| formula | symmetry | case | functional | remark | result | experiment |
|---|---|---|---|---|---|---|
| Fe3Pt2Mn3 | R-3m | at 4.5 GPa | GGA-PBEsol | not the ground state | lattice parameter along the a axis 4.105 Å; c-axis lattice parameter 20.30 Å; density ρ 12.15 g cm⁻³; mean nearest-neighbour (NN) spacing 2.512 Å; shortest bond length from Fe to its first coordination sphere 2.512 Å; longest Fe bond length in the first coordination shell 2.560 Å | - |
| Zr3S3SeTe2 | Cm | (001) in-plane biaxial strain of +3% | r²SCAN+D3(BJ) | - | lattice parameter along the a axis 6.583 Å; unit cell dimension b 11.39 Å; c-axis lattice parameter 6.862 Å; density ρ 4.726 g cm⁻³; mean nearest-neighbour (NN) spacing 2.682 Å; shortest bond length from Zr to its first coordination sphere 2.581 Å | - |
| Bi2Pb3S6 | Cmcm | - | rVV10 | - | lattice parameter along the a axis 4.145 Å; unit cell dimension b 13.680 Å; c-axis lattice parameter 20.944 Å | a = 4.09, b = 13.58, c = 20.51 Å (diffraction, on the paper's own axes) |
| Cu2YMg | Fm-3m | - | r²SCAN | - | lattice parameter along the a axis 6.617 Å | - |
| La4SnSe3 | I4/mmm | - | r²SCAN | - | lattice parameter along the a axis 6.248 Å; c-axis lattice parameter 12.49 Å | - |
| Sn2FeNb6 | P31m | tin-site germanium, sublattice concentration 1/6 | r²SCAN | - | lattice parameter along the a axis 7.388 Å; c-axis lattice parameter 3.412 Å; average distance from the dopant site to its 9 nearest neighbors 2.752 Å; volume change per atom -1.501 % | - |
| InScKCsCl6 | R3 | - | r²SCAN | - | lattice parameter along the a axis 7.876 Å; c-axis lattice parameter 17.87 Å; density ρ 2.825 g cm⁻³; mean nearest-neighbour (NN) spacing 2.725 Å | - |
| NiAs-type MgTe | P63/mmc | +3% biaxial strain in the (0001) plane | HSE06 | - | lattice parameter along the a axis 4.322 Å; c-axis lattice parameter 6.716 Å; density ρ 4.644 g cm⁻³; mean nearest-neighbour (NN) spacing 3.007 Å; shortest bond length from Te to its first coordination sphere 3.007 Å; longest Te bond length in the first coordination shell 3.007 Å | unstrained MgTe (wurtzite, P63mc): density 3.85 g/cm³ |
| Fe3Pt2Ni | C2/m | at 9 GPa | GGA-PBEsol | - | lattice parameter along the a axis 12.73 Å; unit cell dimension b 2.609 Å; c-axis lattice parameter 4.448 Å; density ρ 13.93 g cm⁻³; mean nearest-neighbour (NN) spacing 2.512 Å; shortest bond length from Ni to its first coordination sphere 2.517 Å | - |
| TaTlFr2O4 | Imm2 | oxygen-site sulfur (5-fold site), 25% S-doped | HSE06 | - | lattice parameter along the a axis 7.233 Å; c-axis lattice parameter 7.775 Å; average distance from the dopant site to its nearest neighbor 2.368 Å; volume change per atom 23.20 % | - |
| BaCF | C2/m | - | HSE06 | - | lattice parameter along the a axis 7.709 Å; unit cell dimension b 4.386 Å; c-axis lattice parameter 7.661 Å; density ρ 4.330 g cm⁻³; mean nearest-neighbour (NN) spacing 2.189 Å; conventional unit cell angle β 94.59 ° | - |
| klockmannite copper(II) selenide | - | - | r²SCAN+rVV10 | - | lattice parameter along the a axis 3.969 Å; c-axis lattice parameter 17.228 Å | a = 3.94, c = 17.25 Å (klockmannite, approximately B18 type, subcell; superstructure a'=12a) |
| SnZn2GeN4 | Pmn2_1 | - | r²SCAN | - | lattice parameter along the a axis 6.487 Å; unit cell dimension b 5.702 Å; c-axis lattice parameter 5.335 Å | - |
| AlTaSi | P2_1/m | (010) in-plane biaxial strain of -0.75% | r²SCAN | - | lattice parameter along the a axis 8.610 Å; unit cell dimension b 3.667 Å; c-axis lattice parameter 11.60 Å; density ρ 8.564 g cm⁻³; mean nearest-neighbour (NN) spacing 2.591 Å; shortest bond length from Al to its first coordination sphere 2.582 Å | - |
| NbTi4CN4 | R-3m | nitrogen-site phosphorus (next to 6 Ti), 8.33% P-doped | r²SCAN | - | lattice parameter along the a axis 3.068 Å; c-axis lattice parameter 37.73 Å; average distance from the dopant site to its 6 nearest neighbors 2.345 Å; volume change per atom 3.983 % | - |
| Ge2Si | P-3m1 | - | r²SCAN | - | lattice parameter along the a axis 3.953 Å; c-axis lattice parameter 9.677 Å; density ρ 4.396 g cm⁻³; mean nearest-neighbour (NN) spacing 2.412 Å; shortest bond length from Ge to its first coordination sphere 2.404 Å; longest Ge bond length in the first coordination shell 2.448 Å | - |